Simulation summary

formula & symmetry & functional & result & experiment \\
\hline
CaThO$_{3}$ & R3c, no. 161 & HSE06 & theoretical minimum direct band gap 5.69 eV; calculated density 6.66 g cm⁻³; energy above the convex hull of competing phases 124 meV atom⁻¹ & CaThO3 (perovskite type): density 6.368 g/cm³ (X-ray cell volume) \\
TiPO$_{3}$F$_{3}$ & Pca2$_{1}$, no. 29 & r²SCAN+rVV10 & theoretical minimum direct band gap 3.63 eV & - \\
half-Heusler LiMgP & - & HSE06 & theoretical minimum direct band gap 3.32 eV & - \\
Pb2ZnF6 & P21/c & HSE06 & theoretical minimum direct band gap 6.21 eV & - \\
Zn$_{4}$TlAs$_{3}$ & P4/mmm, no. 123 & HSE06 & theoretical minimum direct band gap 0.81 eV & - \\
CrAsS & Pca2$_{1}$, no. 29 & r2SCAN & theoretical minimum direct band gap 1.64 eV & - \\
sodium metaborate & R$\bar{3}$c, no. 167 & HSE06 & theoretical minimum direct band gap 6.04 eV & - \\
KNaPtAs$_{2}$ & P$\bar{1}$, no. 2 & HSE06 & theoretical minimum direct band gap 1.45 eV & - \\
BaCaLu$_{2}$F$_{10}$ & I4/mmm, no. 139 & HSE06 & theoretical minimum direct band gap 9.05 eV & - \\
Ba$_{2}$HfS$_{4}$ & I4/mmm, no. 139 & r²SCAN+rVV10 & theoretical minimum direct band gap 1.27 eV & - \\
beta-antimony trioxide & - & HSE06 & theoretical minimum direct band gap 3.19 eV & optical gap 3.32 eV (taking the transition as direct, at an unstated temperature, by diffuse reflectance, on a powder) \\
Rb$_{2}$Tl$_{2}$I$_{5}$Br$_{3}$ & P4mm, no. 99 & HSE06 & theoretical minimum direct band gap 2.78 eV & - \\
TlAlS$_{2}$ & I4/mcm, no. 140 & HSE06 & theoretical minimum direct band gap 1.36 eV & - \\
NaLi$_{4}$InO$_{4}$ & P2/m, no. 10 & HSE06 & theoretical minimum direct band gap 4.83 eV & - \\
molybdenum trichloride & P6$_{3}$/mcm, no. 193 & r²SCANh & theoretical minimum direct band gap 3.06 eV; calculated density 3.11 g cm⁻³ & MoCl3 (α, C2/m): density 3.74 g/cm³ \\
RbBeAuS$_{2}$ & Fmmm, no. 69 & HSEsol & theoretical minimum direct band gap 3.31 eV; theoretical band gap with SOC 2.69 eV; calculated density 5.06 g cm⁻³; energy above the convex hull of competing phases 45 meV atom⁻¹ & - \\